Calculated properties

With r²SCAN+rVV10, we obtain for the Ni(001)/rock salt-structured VN(110) interface a work of separation W_sep of 3.94 J m-2, a work of adhesion (capped at twice the metal surface energy) of 3.94 J m-2, a wetting angle θ of 69 deg and an interfacial distance of 1.69 angstrom.
With r²SCAN+U+rVV10 shifted to the HSE06 gap, we obtain for monoclinic TlMnIBr2 (space group #11) a direct-transition absorption onset at α = 1 × 10⁴ cm⁻¹ of 4.10 eV, a calculated absorption threshold measured from the band-gap energy of 0.44 eV, a direct-transition absorption onset at α = 10 × 10⁴ cm⁻¹ of 4.29 eV, an α_dir(589 nm) of 0.00 per μm and an ideal solar conversion efficiency of a 0.5 micron thick PV cell without phonon-assisted absorption of 0.1 %.
With r²SCAN+U, we obtain for triclinic Co3Fe4(PO4)6 (space group #2) a formation energy from the elements of -2.16 eV atom⁻¹.
Calculations on orthorhombic TiNb4In (space group #65) with r²SCAN yield a compression modulus of 145 GPa.
Calculations on tetragonal Rb2TlIrO4 (space group #119) with r²SCAN yield an energy above the ground-state hull of 57 meV per atom, a cohesive energy per atom of 3.88 eV atom⁻¹, a ρ of 6.77 g/cc and an E_form (SOC) of -1.108 eV atom⁻¹.
With r²SCAN+SOC, we obtain for orthorhombic Ru2In3Pb (space group #53) a V/N of 21.6 Å^3/atom.
With r²SCAN, we obtain for EuPd2In7 (space group I4/mmm) a formation energy from the elements of -0.50 eV atom⁻¹.
With HSE06+D3, we obtain for rhombohedral Zr3SeS5 (space group #146) (biaxially strained by +0.5% in the (0001) plane) a V/N of 23.9 Å^3/atom.
With r²SCAN + spin-orbit coupling, we obtain for electrons in Ag2CdSiSe2S2 (space group C2) a maximum PF/τ at 300 K of 1.7 ×10¹⁰ W/(m K² s), a maximum PF/τ at 600 K of 4.6 ×10¹⁰ W/(m K² s) and a maximum PF/τ at 900 K of 8.2 ×10¹⁰ W/(m K² s).
Calculations on a neutral N vacancy (VN) in cubic ordered Zr0.25Ti0.75N (space group #221) (N-rich growth conditions) with r²SCAN yield an energy of formation of 2.80 eV.
Calculations on LaAlGeO5 (space group C2/c) with r²SCAN yield an energy above the ground-state hull of 28 meV per atom, a cohesive energy per atom of 6.14 eV atom⁻¹ and a ρ of 5.52 g/cc.
Calculations on MgAgAs (space group Pnma) with HSE06 yield a calculated bandgap energy of 0.00 eV.
Calculations on Zr4Nb3 (space group P21/m) with r²SCAN yield an Im ε_inter at ħω = 0.5 eV of 165, an Im ε_inter at ħω = 0.75 eV of 82, an Im ε_inter at ħω = 1 eV of 48, an Im ε_inter at ħω = 1.25 eV of 32, an Im ε_inter at ħω = 1.5 eV of 22 and an Im ε_inter at ħω = 2 eV of 14.
Calculations on tetragonal BaMgCu (space group #139) with r²SCAN yield a nearest-neighbour Mg–Cu distance of 2.70 angstrom and a nearest-neighbour Ba–Cu distance of 3.43 angstrom.
Calculations on cubic Fr2LaAgBr6 (space group #225) with r²SCAN+rVV10 yield a formation energy from the elements of -1.82 eV atom⁻¹.
Calculations on hexagonal Ti4CuInN2 (space group #187) with r²SCAN yield an ε1 at 633 nm of 3.8 and an Im(ε) at 633 nm of 20.
Calculations on Ti3Mn (space group Immm) with r²SCAN yield a ρ of 5.44 g/cc, an energy relative to the most stable decomposition products of 2 meV per atom, a cohesive energy per atom of 4.38 eV atom⁻¹ and a DOS at the Fermi level of 0.66 per eV per atom.
Calculations on triclinic AgGaP2Se5S (space group #1) with HLE17 yield a calculated bandgap energy of 1.13 eV.
With r²SCAN, we obtain for NiPdGe2 (space group P21/m) a ρ of 8.955 g/cc, an average distance from each atom to its closest neighbor of 2.453 angstrom, a unit-cell edge length a of 4.968 angstrom, a unit-cell edge length b of 3.365 angstrom, a cell length c of 6.886 angstrom and a ∠(a, c) of the conventional cell of 90.07 deg.
With r²SCAN, we obtain for hexagonal Mg3HfZr (space group #186) a σ_abs/V for a small spherical nanoparticle in water at λ = 400–700 nm of 15 μm²/μm³ and a σ_abs/V for a small spherical nanoparticle in water at λ = 700–1350 nm of 3.7 μm²/μm³.
Experiment gives unstrained AgInTe2 (I-42d) a volume of 33.02 Å³/atom (diffraction). With GGA-PBEsol, we obtain for chalcopyrite AgInTe2 ([110] axis strained uniaxially by +1.5%) a V/N of 33.1 Å^3/atom.
With r²SCAN, we obtain for hexagonal Sm3FeGaS7 (space group #173) a magnetic ordering temperature in the mean-field approximation with 4f moments omitted of 290 K, a θCW without 4f moments of -296 K, a spin-wave bandwidth of 38 meV and a maximum magnon velocity of 18 km s⁻¹.
With r²SCAN with HSE06 band edges, we obtain for a Cd vacancy (VCd) in monoclinic ordered Mg0.5Cd0.5O (space group #8) (2a position with (x, y, z) = (0.51, 0, 0.51)) an ε(−2/−1) − Ev of 2.01 eV and an Ec − ε(−2/−1) of 0.42 eV.
With LDA, we obtain for MgCdZn2S4 (space group Cm) a calculated bandgap energy of 1.69 eV.
With r²SCAN, we obtain for rhombohedral KMg3(CO3)4 (space group #155) a Drude plasma energy ħΩ_p of 0.26 eV, a r.m.s. Fermi speed of 0.33 ×10⁵ m/s, a product of electrical resistivity ρ and carrier mean free path λ of 267 ×10⁻¹⁶ Ω m², a smallest principal plasma frequency of 0.12 eV, a ħω_p (max) of 0.31 eV and a figure of merit ρλ along the optimal transport axis of 197 ×10⁻¹⁶ Ω m².
With revPBE+D3, we obtain for monoclinic Ba2V2Te2O11 (space group #11) a formation energy from the elements of -2.10 eV atom⁻¹.
Calculations on monoclinic Ti4Rh3Pt2 (space group #12) with r²SCAN yield an elastic stiffness C44 of 84.4 GPa, an elastic stiffness C55 of 57.2 GPa, an elastic stiffness C66 of 87.9 GPa, an elastic stiffness C15 of 17.3 GPa, an elastic stiffness C25 of -13.1 GPa and an elastic stiffness C35 of -23.0 GPa.
With r²SCAN+rVV10, we obtain for rhombohedral Sr9As4S15 (space group #160) a modulus of rigidity (G) of 22.9 GPa, an elastic modulus (E) of 58.2 GPa, a Poisson's ratio of 0.27, a ρ of 3.63 g/cc, a bulk modulus (K) of 42.1 GPa and an elastic anisotropy index Aᵁ of 0.25.
Calculations on triclinic In2SnSe5 (space group #1) with r²SCAN+rVV10 yield an elastic stiffness C44 of 11.6 GPa, an elastic stiffness C55 of 13.6 GPa, an elastic stiffness C66 of 11.0 GPa, an elastic stiffness C14 of -5.4 GPa, an elastic stiffness C15 of 7.3 GPa and an elastic stiffness C16 of 0.7 GPa.
With r²SCAN + spin-orbit coupling, we obtain for electrons in the conduction band of triclinic Cs2Al2O(AsO4)2 (space group #2) a thermopower S with 1e+18 carriers/cm³ at 900 K of -545 μV/K, a thermopower S with 1e+19 carriers/cm³ at 900 K of -348 μV/K and a thermopower S with 1e+20 carriers/cm³ at 900 K of -164 μV/K.
With r²SCAN+rVV10, we obtain for orthorhombic La2YSe4 (space group #63) an unscreened Drude plasma frequency ħω_p of 2.09 eV, a lowest bare plasma energy over all polarisations of 1.04 eV, a lowest bulk plasmon energy of 1.21 eV, a transparency window width above the plasmon energy of 0.10 eV, an absorptance averaged over the solar spectrum in the opaque limit of 75 % and a luminous transmittance of a 10 nm thick film of 78 %.
Calculations on orthorhombic YTaCo2Sb2 (space group #31) with HSE06 yield a calculated direct band gap of 1.40 eV, a bandgap calculated with spin–orbit coupling (SOC) of 1.34 eV and a calculated spin-orbit-corrected direct band-gap energy of 1.40 eV.